DFT results

According to r2SCAN+rVV10, CaTi2O4 (001) on a Ti5Si4 (001) substrate has an interfacial work of separation of 2.67 J m⁻², a minimum interfacial distance of 1.88 Å and a contact potential difference of -1.18 eV.
According to r2SCAN+rVV10, YPt3 (111) on a WC (10-11) substrate, fit 4 has an interfacial work of separation of 3.94 J m⁻², a minimum interfacial distance of 2.16 Å and a contact potential difference of 0.197 eV.
At the r2SCAN+rVV10 level, Mg (0001) on an In2Si2O7 (110) substrate shows a minimum interfacial distance of 1.99 Å and an interfacial dipole energy of -0.358 eV.
According to r2SCAN with HSE06 band edges, a chlorine substitutional on fluorine (Cl_F) in rhombohedral AlF3 (in the growth environment that most promotes this defect) has an energy of defect formation with the Fermi level at the gap centre of 1.31 eV.
At the r2SCAN with HSE06 band edges level, LaPt2 on Si(111) (remark: this method failed its lab check) shows an n-type Schottky barrier of 0.68 eV and a p-type Schottky barrier of 0.44 eV.
According to r2SCAN+U+rVV10, Cu2Cr3F21 (P-1) has a ΔEf of -2.08 eV atom⁻¹.
At the r2SCAN+rVV10 level, Sc2YCs3Se6 (C2/m, #12) shows a ΔEf of -1.92 eV atom⁻¹.
At the DFT-r2SCAN level, Zn2Ir4TiGe (P4/mmm, #123) shows a real part of the dielectric constant at a wavelength of 633 nm of 15 and an imaginary part of the dielectric constant at a wavelength of 633 nm of 17.
According to DFT-r2SCAN, Zn4Pt (Im-3m, #229) has a real part of the dielectric constant at a wavelength of 633 nm of 21 and an imaginary part of the dielectric constant at a wavelength of 633 nm of 49.
According to r2SCAN+rVV10 with HSE06 band edges, a silver monovacancy (V_Ag) in HfAgCsTe3 (P21/m, #11) (in the growth environment that most promotes this defect) has an energy of defect formation with the Fermi level at the gap centre of 0.17 eV.
According to DFT-r2SCAN, LuBiO2 (R-3m) has a net magnetic moment μ of 0.00 μB/atom.
At the DFT-r2SCAN level, LaBS3 (Pna21, #33) shows a c-axis hole effective mass of 2.0 m_0, a b-axis hole effective mass of 5.0 m_0 and a m*h,a of 5.2 m_0.
According to DFT-r2SCAN, Al9NiEu (P63/mmc, #194) has a Eu 5d electron count per atom (filled states) of 1.7, an occupied Eu 5d band centre relative to EF of -3.05 eV, a Eu 4f electron count per atom (filled states) of 6.9, an occupied Eu 4f band centre relative to EF of -0.56 eV, a Ni 3d electron count per atom (filled states) of 8.9 and an occupied Ni 3d band centre relative to EF of -3.07 eV.
According to r2SCAN+rVV10, the 193Ir Mössbauer spectrum of IrIn6Sb2 (P-62m) has a δ(Ir) relative to metallic Ir of -0.43 mm/s.
According to MACE-MPA-0 (machine-learned potential), NiNbAs (P-62m, #189) has an elastic stiffness coefficient c44 of 86.01 GPa, a Poisson's ratio (Hill) of 0.358, a longitudinal acoustic velocity (polycrystalline average) of 5.776 km/s, a vt (polycrystal) of 2.716 km/s and a θD from the mean sound velocity of 374.5 K.
According to r2SCAN+U, IrPdNiO6 (P-31c, #163) has an O 2p electron count per atom (filled states) of 4.8 and a mean energy of the filled oxygen 2p states measured from the valence band edge of -3.70 eV.
According to DFT-r2SCAN, LaIr (Pnma) has a density of states at the Fermi energy including spin-orbit interaction of 0.32 per eV per atom and a SOC-corrected cohesive energy of 5.80 eV atom⁻¹.
According to r2SCAN+rVV10, Au2Ba4AsP (P2/m, #10) has a first moment of the normalized barium partial phonon density of states of 81 1/cm, a first moment of the normalized gold partial phonon density of states of 46 1/cm, a first moment of the normalized arsenic partial phonon density of states of 116 1/cm and a first moment of the normalized phosphorus partial phonon density of states of 180 1/cm.
At the r2SCAN+U level, Tl2InNpBr8 (P2/m) shows an E_above_hull of 75 meV atom⁻¹ and a mass density of 5.18 g cm⁻³.
At the HSE06 + SOC level, conduction-band electrons in Ga2MgSiN4 (I-42m, #121) shows a highest power factor normalised by the relaxation time at 600 K with a Seebeck coefficient of magnitude no less than 100 microvolts per K of 6.2 ×10¹⁰ W/(m K² s) and a highest power factor normalised by the relaxation time at 900 K with a Seebeck coefficient of magnitude no less than 100 microvolts per K of 13 ×10¹⁰ W/(m K² s).
According to DFT-r2SCAN, Sc5BiSe4 (Immm, #71) has a closest Sc–Se contact distance of 2.70 Å and a closest Bi–Sc contact distance of 2.80 Å.
According to vdW-DF-cx, defect chalcopyrite Al2CdTe4 (I-4, #82) has a ΔEf of -0.43 eV atom⁻¹.
At the r2SCAN+U+rVV10 shifted to the HSE06 gap level, FeH2C8O8F12 (P-1, #2) shows a direct optical absorption onset E_onset at 1 μm⁻¹ of 3.93 eV, a calculated absorption edge offset above Eg of 0.02 eV, a direct optical absorption onset E_onset at 10 μm⁻¹ of 3.98 eV, a direct absorption coefficient at 589 nm of 0.00 per μm and a theoretical maximum power conversion efficiency of a 0.5 μm thick solar cell from direct absorption of 0.1 %.
At the DFT-r2SCAN level, ordered Hf0.75Ti0.25Cr2 (P3m1, #156) shows an average Bader volume per Hf atom of 14.4 Å^3, an average Bader volume per Ti atom of 10.9 Å^3 and an average Bader volume per Cr atom of 15.1 Å^3.
At the DFT-r2SCAN level, Na3H2I (Immm, #71) shows a b-axis hole effective mass of 1.2 m_0, a m*h,a of 2.2 m_0 and a c-axis hole effective mass of 4.0 m_0.
At the DFT-r2SCAN level, 1M-K3CoC6N6 shows a cell volume per atom of 17.9 Å^3/atom. In experiments on it, the volume is 18.50 Å³/atom (diffraction).
At the r2SCAN+rVV10 level, Na4Ce3PaSe8 (R-3m) shows a net magnetic moment μ of 0.31 μB/atom.
At the r2SCAN+rVV10 level, Fr2SiSb2 (Ibam) shows a ΔEf of -0.41 eV atom⁻¹.
At the DFT-r2SCAN level, the (10-13) face of InScTm (P63/mmc, #194) shows a surface energy of 1.27 J m⁻².
At the DFT-r2SCAN level, AlPd (Pmmn, #59) (remark: without LO-TO splitting) shows a highest Γ-point phonon frequency of 310 1/cm.
At the r2SCAN+rVV10 level, F-43m SiC(100) on P42/mnm SnO2(100), fit 2 shows an interfacial work of separation of 3.43 J m⁻², a minimum interfacial distance of 1.49 Å and an interfacial dipole energy of 0.645 eV.
According to DFT-HSE06, Na4Ga3Ge3O13H (P63, #173) has a calculated energy gap of 3.56 eV.